Calculated properties

Sc$_{3}$Cu$_{2}$Ga$_{9}$ (space group Immm) | r²SCAN | average volume per atom 16.4 Å3/atom
CMo2 (space group P-3m1), -0.75% biaxial strain in the (10-10) plane | r2SCAN+rVV10 | average volume per atom 12.3 Å3/atom
CoIn$_{3}$ (space group P4$_{2}$/mnm) | r²SCAN | average volume per atom 20.5 Å3/atom; vs expt.: volume 20.70 Å³/atom (diffraction)
gamma2′-AuCd | HSE12 | average volume per atom 18.9 Å3/atom; vs expt.: volume 18.27 Å³/atom (diffraction)